DFT results

Cu3VSeS3 [Pmn21]; r²SCAN+rVV10; κ_ph,a (300 K, r2SCAN BTE): 3.05 W/m-K; b-axis κ_l at T = 300 K obtained by solving the BTE with the r²SCAN functional: 2.91 W/m-K; r2SCAN BTE lattice thermal conductivity along c at 300 K: 3.86 W/m-K; phonon mean-free-path at a normalised accumulated thermal conductivity of 0.5 at 300 K (Peierls–Boltzmann equation, r²SCAN): 71.8 nm; average lattice thermal conductivity κ_L at 300 K without isotope scattering (Boltzmann transport equation, r2SCAN): 3.31 W/m-K; τ_4ph⁻¹/τ_tot⁻¹ for heat-carrying modes (r2SCAN-BTE, T = 300 K): 23.8 %
Cd4ZnTe5 [R3m]; r2SCAN meta-GGA; κ_ph,a (300 K, r2SCAN BTE): 3.96 W/m-K; b-axis κ_l at T = 300 K obtained by solving the BTE with the r²SCAN functional: 3.96 W/m-K; r2SCAN BTE lattice thermal conductivity along c at 300 K: 3.82 W/m-K; phonon mean-free-path at a normalised accumulated thermal conductivity of 0.5 at 300 K (Peierls–Boltzmann equation, r²SCAN): 107.2 nm; average lattice thermal conductivity κ_L at 300 K without isotope scattering (Boltzmann transport equation, r2SCAN): 3.97 W/m-K; τ_4ph⁻¹/τ_tot⁻¹ for heat-carrying modes (r2SCAN-BTE, T = 300 K): 23.5 %
Al3GaAs4 [R3m, #160]; r2SCAN meta-GGA; κ_ph,a (300 K, r2SCAN BTE): 53.23 W/m-K; b-axis κ_l at T = 300 K obtained by solving the BTE with the r²SCAN functional: 53.23 W/m-K; r2SCAN BTE lattice thermal conductivity along c at 300 K: 34.23 W/m-K; phonon mean-free-path at a normalised accumulated thermal conductivity of 0.5 at 300 K (Peierls–Boltzmann equation, r²SCAN): 198.9 nm; average lattice thermal conductivity κ_L at 300 K without isotope scattering (Boltzmann transport equation, r2SCAN): 47.39 W/m-K; τ_4ph⁻¹/τ_tot⁻¹ for heat-carrying modes (r2SCAN-BTE, T = 300 K): 12.5 %
Gd2BaS4 [Pnma, #62]; r2SCAN meta-GGA (remark: without scattering by spins); κ_ph,a (300 K, r2SCAN BTE): 2.00 W/m-K; b-axis κ_l at T = 300 K obtained by solving the BTE with the r²SCAN functional: 4.44 W/m-K; r2SCAN BTE lattice thermal conductivity along c at 300 K: 2.35 W/m-K; average lattice thermal conductivity κ_L at 300 K without isotope scattering (Boltzmann transport equation, r2SCAN): 2.95 W/m-K; maximum directional lattice thermal conductivity at 300 K from the Boltzmann transport equation with r2SCAN: 4.44 W/m-K
scheelite-type strontium molybdate [I4_1/a, #88]; r2SCAN meta-GGA; κ_ph,a (300 K, r2SCAN BTE): 3.89 W/m-K; b-axis κ_l at T = 300 K obtained by solving the BTE with the r²SCAN functional: 3.89 W/m-K; r2SCAN BTE lattice thermal conductivity along c at 300 K: 3.32 W/m-K; phonon mean-free-path at a normalised accumulated thermal conductivity of 0.5 at 300 K (Peierls–Boltzmann equation, r²SCAN): 16.6 nm; average lattice thermal conductivity κ_L at 300 K without isotope scattering (Boltzmann transport equation, r2SCAN): 3.75 W/m-K; τ_4ph⁻¹/τ_tot⁻¹ for heat-carrying modes (r2SCAN-BTE, T = 300 K): 7.7 %; vs observed: thermal conductivity 4.2 W/(m K) (in the basal plane, 300 K), thermal conductivity 0.041 W/(cm K), or 4.1 W/(m K) (scheelite, single crystal, along c)
Cs3AsTe3 [R3m]; r²SCAN+rVV10; κ_ph,a (300 K, r2SCAN BTE): 0.30 W/m-K; b-axis κ_l at T = 300 K obtained by solving the BTE with the r²SCAN functional: 0.30 W/m-K; r2SCAN BTE lattice thermal conductivity along c at 300 K: 0.81 W/m-K; phonon mean-free-path at a normalised accumulated thermal conductivity of 0.5 at 300 K (Peierls–Boltzmann equation, r²SCAN): 5.7 nm; average lattice thermal conductivity κ_L at 300 K without isotope scattering (Boltzmann transport equation, r2SCAN): 0.47 W/m-K; τ_4ph⁻¹/τ_tot⁻¹ for heat-carrying modes (r2SCAN-BTE, T = 300 K): 10.9 %
HfCaSi2O7 [C2, #5]; r2SCAN meta-GGA; κ_ph,a (300 K, r2SCAN BTE): 2.87 W/m-K; b-axis κ_l at T = 300 K obtained by solving the BTE with the r²SCAN functional: 2.34 W/m-K; r2SCAN BTE lattice thermal conductivity along c at 300 K: 3.93 W/m-K; phonon mean-free-path at a normalised accumulated thermal conductivity of 0.5 at 300 K (Peierls–Boltzmann equation, r²SCAN): 10.2 nm; average lattice thermal conductivity κ_L at 300 K without isotope scattering (Boltzmann transport equation, r2SCAN): 3.05 W/m-K; τ_4ph⁻¹/τ_tot⁻¹ for heat-carrying modes (r2SCAN-BTE, T = 300 K): 20.6 %
Gd2CF2 [P-3m1, #164]; r2SCAN meta-GGA (remark: without scattering by spins); κ_ph,a (300 K, r2SCAN BTE): 6.72 W/m-K; b-axis κ_l at T = 300 K obtained by solving the BTE with the r²SCAN functional: 6.72 W/m-K; r2SCAN BTE lattice thermal conductivity along c at 300 K: 4.34 W/m-K; average lattice thermal conductivity κ_L at 300 K without isotope scattering (Boltzmann transport equation, r2SCAN): 5.96 W/m-K; maximum directional lattice thermal conductivity at 300 K from the Boltzmann transport equation with r2SCAN: 6.72 W/m-K
TaLu3O7 [C222_1, #20]; r2SCAN meta-GGA; κ_ph,a (300 K, r2SCAN BTE): 1.81 W/m-K; b-axis κ_l at T = 300 K obtained by solving the BTE with the r²SCAN functional: 2.00 W/m-K; r2SCAN BTE lattice thermal conductivity along c at 300 K: 2.65 W/m-K; phonon mean-free-path at a normalised accumulated thermal conductivity of 0.5 at 300 K (Peierls–Boltzmann equation, r²SCAN): 18.0 nm; average lattice thermal conductivity κ_L at 300 K without isotope scattering (Boltzmann transport equation, r2SCAN): 2.15 W/m-K; τ_4ph⁻¹/τ_tot⁻¹ for heat-carrying modes (r2SCAN-BTE, T = 300 K): 14.7 %
PbSb2O6-type SrSb2O6 [P-31m]; r2SCAN meta-GGA; κ_ph,a (300 K, r2SCAN BTE): 13.01 W/m-K; b-axis κ_l at T = 300 K obtained by solving the BTE with the r²SCAN functional: 13.01 W/m-K; r2SCAN BTE lattice thermal conductivity along c at 300 K: 4.90 W/m-K; phonon mean-free-path at a normalised accumulated thermal conductivity of 0.5 at 300 K (Peierls–Boltzmann equation, r²SCAN): 37.4 nm; average lattice thermal conductivity κ_L at 300 K without isotope scattering (Boltzmann transport equation, r2SCAN): 10.37 W/m-K; τ_4ph⁻¹/τ_tot⁻¹ for heat-carrying modes (r2SCAN-BTE, T = 300 K): 4.7 %
Eu2FeH6 [Fm-3m]; r2SCAN meta-GGA (remark: without scattering by spins); κ_ph,a (300 K, r2SCAN BTE): 12.74 W/m-K; b-axis κ_l at T = 300 K obtained by solving the BTE with the r²SCAN functional: 12.74 W/m-K; r2SCAN BTE lattice thermal conductivity along c at 300 K: 12.74 W/m-K; average lattice thermal conductivity κ_L at 300 K without isotope scattering (Boltzmann transport equation, r2SCAN): 12.88 W/m-K; maximum directional lattice thermal conductivity at 300 K from the Boltzmann transport equation with r2SCAN: 12.74 W/m-K
HgBaS2 [Pmc2_1, #26]; r2SCAN meta-GGA; κ_ph,a (300 K, r2SCAN BTE): 1.26 W/m-K; b-axis κ_l at T = 300 K obtained by solving the BTE with the r²SCAN functional: 0.72 W/m-K; r2SCAN BTE lattice thermal conductivity along c at 300 K: 0.90 W/m-K; phonon mean-free-path at a normalised accumulated thermal conductivity of 0.5 at 300 K (Peierls–Boltzmann equation, r²SCAN): 10.7 nm; average lattice thermal conductivity κ_L at 300 K without isotope scattering (Boltzmann transport equation, r2SCAN): 0.97 W/m-K; τ_4ph⁻¹/τ_tot⁻¹ for heat-carrying modes (r2SCAN-BTE, T = 300 K): 13.0 %